Simulation summary

formula & symmetry & case & method & remark & result & experiment \\
\hline
diamond cubic Si & Fd-3m, No. 227 & substitutional Cl (ClSi) & r²SCAN with HSE06 band edges & - & double donor level (1+/2+) above Ev 0.21 eV; double donor level (1+/2+) below Ec 0.93 eV; donor level (0/1+) above Ev 0.77 eV; donor level (0/1+) below Ec 0.37 eV & - \\
FeB-type LaSi & Pnma, No. 62 & - & hybrid DFT (HSE06) & - & calculated E_gap 0.00 eV & band gap = 0 eV (a metal, no gap) \\
tetragonal Pd9InGa2 & P4/mmm, No. 123 & - & DFT (r2SCAN) & - & absorption cross section per particle volume (C_abs/V) for a small sphere immersed in water, 400 to 700 nm 14 μm²/μm³; absorption cross section per particle volume (C_abs/V) for a small sphere immersed in water, 700 to 1350 nm 4.6 μm²/μm³ & - \\
hexagonal ordered WSe1.5S0.5 & P-6m2, No. 187 & absolute temperature 600 K & r²SCAN+rVV10 & - & force from third-order IFCs as % of that from second-order IFCs at classical thermal displacements 17; 100 × τ_4ph⁻¹/τ_total⁻¹ for heat-carrying modes 6; tunnelling contribution as a percentage of thermal conductivity 0.00 & - \\
LaPd2In3 & P6/mmm & - & DFT (r2SCAN) & - & G 42.1 GPa; modulus of elasticity 110 GPa; ν 0.30; density 8.70 g cm⁻³; inverse volume compressibility 92.4 GPa; elastic anisotropy index Aᵁ 0.10 & - \\
tetragonal Hf4CO2N & P4/mmm, No. 123 & at the lattice parameters of Ti4CO2N & DFT (r2SCAN) & - & average nearest-neighbor distance 2.132 Å; avg. NN distance at the Hf site (6 neighbors) 2.137 Å & - \\
Rh2PtInB & P4/mmm & - & DFT (r2SCAN) & - & average Bader volume per Rh atom 16.0 Å³; average Bader volume per Pt atom 18.3 Å³; average Bader volume per In atom 15.1 Å³; average Bader volume per B atom 5.8 Å³ & - \\
rhombohedral V2PdN & R3m, No. 160 & - & DFT (r2SCAN) & - & real dielectric function ε1(633 nm) -5.5; imaginary part of the dielectric function at 633 nm 30 & - \\
Tl2VBr4 & Pbam & - & r²SCAN+U+rVV10 & - & absolute value of the spin moment μS at the V site (SOC included) 2.58 Bohr magnetons; total ms (with SOC) 3.00 μB per formula unit & - \\
rock-salt MgO & - & interstitial Au atom (Au(i)), optimal growth conditions for forming the defect & r²SCAN with HSE06 band edges & further charges may be stable & defect formation energy at the valence band maximum (q = +3) 5.44 eV; defect formation energy at the valence band maximum (q = +2) 6.27 eV; defect formation energy at the valence band maximum (q = +1) 7.40 eV; defect formation energy at the valence band maximum (q = 0) 12.58 eV; defect formation energy at the valence band maximum (q = -1) 17.96 eV & - \\
monoclinic La2ZnPdO6 & P21/c, No. 14 & antisite La on the Pd sublattice (LaPd), chemical potentials set by the host's decomposition products & r²SCAN with HSE06 band edges & - & formation energy with the Fermi level at midgap 3.41 eV & - \\
rhombohedral HfZn & R-3m, No. 166 & - & DFT (r2SCAN) & - & G 63 GPa; modulus of elasticity 160 GPa & - \\
monoclinic Sc2Zr & C2/m, No. 12 & - & DFT (r2SCAN) & metallic, and in good metals electrons carry most of the heat & bulk/shear modulus ratio 1.71; longitudinal elastic wave velocity (vl) 5.38 km s⁻¹; transverse sound velocity 3.08 km s⁻¹; average elastic wave velocity vm 3.43 km s⁻¹; Debye temp. 352 K; minimum lattice thermal conductivity 0.77 W/m·K & - \\
monoclinic AuSnTe4 & P2/m, No. 10 & - & r²SCAN+rVV10 & - & average Bader volume per Au atom 25.3 Å³; average Bader volume per Sn atom 23.5 Å³; average Bader volume per Te atom 35.8 Å³ & - \\
(1 0 1) tetragonal BaSnSb2 surface & I4/mcm, No. 140 & top layer Sb, then BaSn & r²SCAN+rVV10 & - & workfunction 3.72 eV & - \\
orthorhombic CoGe & Pnma, No. 62 & - & DFT (r2SCAN) & - & largest local spin moment inside an integration sphere 1.02 Bohr magnetons; relative energy of the lowest-lying non-altermagnetic spin structure (lowest altermagnet taken as zero) -57 meV per magnetic atom & - \\